DFT results

According to r²SCAN+rVV10, monoclinic Cs6Au2I2Cl (C2/m) has a volume of 53.9 Å³/atom.
According to r²SCAN+rVV10, berndtite (tin disulfide) (P-3m1) has a lattice thermal conductivity along a at 300 K by the Boltzmann equation in r2SCAN of 16.18 W/(m K), a lattice thermal conductivity along b at 300 K by the Boltzmann equation in r2SCAN of 16.18 W/(m K), a lattice thermal conductivity along c at 300 K by the Boltzmann equation in r2SCAN of 2.34 W/(m K), a free path beyond which half of the heat is carried at 300 K by the Boltzmann equation in r2SCAN of 65.0 nm, a mean lattice thermal conductivity with one isotope of each element at 300 K by the Boltzmann equation in r2SCAN of 11.78 W/(m K) and a share of the heat-carrying phonons' scattering that is by four-phonon collisions at 300 K by the Boltzmann equation in r2SCAN of 3.8 %. Experiment gives SnS2 (P-3m1) a thermal conductivity of 3.45 W/(m K) (nanostructure, 16 nm, in the basal plane, 295 K, microfabricated thermoelectric measurement platform).
According to r2SCAN meta-GGA, rhombohedral lanthanum gallate (R-3c) has an energy above hull of 0.0 meV/atom, a cohesive energy of 6.02 eV/atom and a density of 7.23 g/cm³. In experiments on LaGaO3 (perovskite, Pnma), the density is 7.208 g/cm³ (from unit-cell volume).
According to r²SCAN+rVV10, 1T-MoS2 (P-3m1) has an energy of formation of -0.70 eV/atom. Experimentally, MoS2 (P63/mmc) has a formation enthalpy of -64.96 kcal/mol.
According to r²SCAN+DMFT at 600 K with a fixed double counting, W2B (I4/mcm) has a magnetic ions' share of the states at the poorer edge of the gap by DMFT, taken as 0 if there is no gap or a wide band sets it of 0.00 %.
According to r²SCAN+rVV10 with HSE06 band edges, a selenium-site vacancy in rhombohedral ordered SrSe0.75S0.25 (R-3m) (site 6c at 0 0 0.25, in the growth that favours it most) (remark: further charges may be stable) has a formation energy with Fermi level at valence band top (charge +2) of -3.48 eV, a formation energy with Fermi level at valence band top (charge +1) of -2.12 eV and a formation energy with Fermi level at valence band top (charge 0) of 0.46 eV.
At the r²SCAN+rVV10 level, monoclinic Rb4AuBr7 (C2/m) shows an electrons per atom (filled shells, Rb 4p) of 6.0, a band centre from the Fermi level (filled shells, Rb 4p) of -10.33 eV, an electrons per atom (filled shells, Au 5d) of 9.5, a band centre from the Fermi level (filled shells, Au 5d) of -3.91 eV, an electrons per atom (filled shells, Br 4p) of 5.5 and a band centre from the Fermi level (filled shells, Br 4p) of -2.33 eV.
At the r²SCAN with HSE06 band edges level, Na vacancy in NaPO3 (P-1) (site 2i at 0.06 0.25 0.28, in the growth that favours it most) (remark: further charges may be stable) shows a formation energy with Fermi level at valence band top (charge 0) of 1.00 eV and a formation energy with Fermi level at valence band top (charge -1) of 3.24 eV.
At the r²SCAN+rVV10 level, P21/c Pd7Se2(001) on Fm-3m ScAs(100) shows a work of separation of 1.89 J/m², a shortest distance across of 2.48 Å and a contact potential of 0.65 eV.
At the HSE06 hybrid DFT level, Sr2AgF8 (Immm) shows a calculated band gap of 2.84 eV.
At the r2SCAN meta-GGA level, hexagonal beryllium sulfide (BeS) (P6_3mc) shows an electronic permittivity of 4.94, an ionic permittivity of 2.12, a refractive index of 2.22, a birefringence of 0.003, a reflectance below the gap of 0.144 and an electronic polarisability of 3.91 Å³ per formula unit.
According to r2SCAN meta-GGA, orthorhombic ScSbO4 (Cmmm) (at 300 K) has a lattice thermal conductivity within one 100 nm grain (a) of 15 W/(m K), a lattice thermal conductivity within one 100 nm grain (b) of 11 W/(m K) and a lattice thermal conductivity within one 100 nm grain (c) of 31 W/(m K).
According to r²SCAN+rVV10, rhombohedral Ba3LaScS6 (R-3c) (at 300 K) has a frequency below which heat is carried (50%) of 37 cm-1 and a frequency below which heat is carried (90%) of 123 cm-1.
At the DFT-LDA level, trigonal ordered Cd0.75Hg0.25S0.75Se0.25 (P3m1) shows a volume of 24.8 Å³/atom.
At the r²SCAN+rVV10 level, rhombohedral Ba2SbAt (R-3m) shows a distance to the next valence band of 0.00 eV.
According to r2SCAN meta-GGA, tetragonal Ag4Au5Zn (P4/mmm) has a plasma frequency of 8.06 eV, a rms Fermi velocity of 12.7 ×10⁵ m/s, a resistivity times mean free path of 9.98 ×10⁻¹⁶ Ω m², a lowest plasma frequency of 7.61 eV, a highest plasma frequency of 8.28 eV and a resistivity times mean free path along best axis of 9.12 ×10⁻¹⁶ Ω m².
At the r²SCAN with spin–orbit coupling level, hole carriers in dolomite-type SrSn(BO3)2 shows a highest power factor over relaxation time (300 K) of 19 ×10¹⁰ W/(m K² s), a highest power factor over relaxation time (600 K) of 27 ×10¹⁰ W/(m K² s) and a highest power factor over relaxation time (900 K) of 31 ×10¹⁰ W/(m K² s).
According to r²SCAN+rVV10, SrIn2S4 (Cccm) (at 300 K) has a median speed (heat carriers along the best direction) of 1.8 km/s and a median lifetime (heat carriers along the best direction) of 14 ps.
According to r2SCAN meta-GGA, tetragonal Mo3GeSi5 (P-4m2) has a density of 6.78 g/cm³, an energy above competing phases of 26 meV/atom, a cohesive energy of 5.29 eV/atom and a states at Fermi level of 0.07 per eV per atom.
At the r2SCAN meta-GGA level, tetragonal ordered FeRu2Ga0.5Al0.5 (P4/mmm) shows a quadrupole coupling size (Ga) of 1.44 MHz, a highest NQR line (Ga) of 0.743 MHz, a field gradient Vzz (Al) of 0.11 ×10²¹ V/m², a field gradient's asymmetry (Al) of 0.61, a quadrupole coupling size (Al) of 0.401 MHz and a highest NQR line (Al) of 0.113 MHz.
According to r²SCAN+rVV10 with HSE06 band edges, I4/mmm In(101) on Fm-3m BaF2(111) (remark: this method failed a lab check: a barrier's change between two metals on one substrate) has an electron barrier of 3.04 eV and a hole barrier of 5.80 eV.
According to r²SCAN+rVV10, a-As–Sb–Se (23 at.% As, 20 at.% Sb and 57 at.% Se) (remark: a learned potential made the glass) has a density of 4.840 g/cm³, a Young's modulus of 17.679 GPa, a mean coordination of 2.487, a mean bond length of 2.536 Å and a formation energy of -0.100 eV/atom.
According to GW (G0W0@r²SCAN), Zn2Te3O8 (C2/c) has a calculated least direct gap of 5.41 eV, a quasiparticle weight at valence top of 0.77, a quasiparticle weight at conduction bottom of 0.82, a calculated band gap with spin-orbit coupling of 5.39 eV and a calculated least direct gap with spin-orbit coupling of 5.39 eV. Measurements on Zn2Te3O8 (C2/c) find a band gap of 3.75 eV (single crystal, optical absorption).
According to r2SCAN meta-GGA, monoclinic KInGeO4 (P2_1/m) has an energy above hull of 90 meV/atom, a cohesive energy of 4.45 eV/atom and a density of 4.42 g/cm³.
According to r2SCAN meta-GGA, orthorhombic ordered Cu2GeSe1.5S1.5 (Pmm2) (Pmm2 order with 56% unlike pairs) has a density of states within about 0.4 eV of the Fermi level of 0.153 states/eV per atom.
At the r2SCAN meta-GGA level, hexagonal Ti5Ge4 (P6_3/mcm) shows a density of 6.24 g/cm³, a cohesive energy of 5.04 eV/atom and a states at Fermi level of 0.534 per eV per atom.
According to r²SCAN with spin–orbit coupling, hole carriers in triclinic Na2B2O4(OH)4·6H2O (P-1) (remark: The holes are so heavy that they may hop rather than move in bands, which the calculation assumes) has a Seebeck coefficient at 300 K (doping 1e+18 per cm³) of 756 μV/K, a Seebeck coefficient at 300 K (doping 1e+19 per cm³) of 558 μV/K, a Seebeck coefficient at 300 K (doping 1e+20 per cm³) of 359 μV/K and a Seebeck coefficient at 300 K (doping 1e+21 per cm³) of 154 μV/K.
At the r²SCAN+U level, monoclinic Ca2NiTeO6 (P2_1/c) (at 300 K) shows a lattice thermal conductivity of 5.7 W/(m K), an isotopically pure lattice thermal conductivity of 5.7 W/(m K), a lattice thermal conductivity in 100 nm grains of 4.1 W/(m K), a lattice thermal diffusivity of 2.1 mm²/s, an isochoric heat capacity of 2.76 MJ/(m³ K) and a heat capacity weighted anharmonic linewidth percent of frequency of 1.9.
At the r²SCAN+rVV10 level, a-AlCaON (37 at.% Al, 9.3 at.% Ca, 31.7 at.% O and 22 at.% N) (remark: a learned potential made the glass; this method failed its lab check; its conductivities tend to be low) shows a Allen-Feldman thermal conductivity (100 K) of 0.523 W/(m K), a Allen-Feldman thermal conductivity (150 K) of 0.810 W/(m K), a Allen-Feldman thermal conductivity (200 K) of 1.02 W/(m K), a Allen-Feldman thermal conductivity (250 K) of 1.17 W/(m K), a Allen-Feldman thermal conductivity (400 K) of 1.42 W/(m K) and a Allen-Feldman thermal conductivity (500 K) of 1.50 W/(m K).
According to r2SCAN meta-GGA, Cl on N's site in amorphous Al3O3N (mean over sites) (remark: the same calculation in HSE06 failed its lab check in oxides; a learned potential made the glass) has a transition level above valence band (+2/+1) of 2.86 eV, a transition level above valence band (+1/0) of 2.64 eV and a transition level above valence band (+2/0) of 2.75 eV.
According to GGA-PBEsol, orthorhombic ScCoSi (Pnma) has a net moment of 0.00 μB/atom.
According to HSE06 hybrid DFT, the titanium-carbon pair (Ti_In–C_O) in bixbyite indium oxide (Ia-3) (remark: C_O–Ti_In(+7) has rearranged away from the named sites; the host may rearrange around C_O–Ti_In(+7); C_O–Ti_In(+7) may not be converged) has a metastable transition level above valence band (+7/+6) of 1.68 eV and a metastable transition level below conduction band (+7/+6) of 0.93 eV.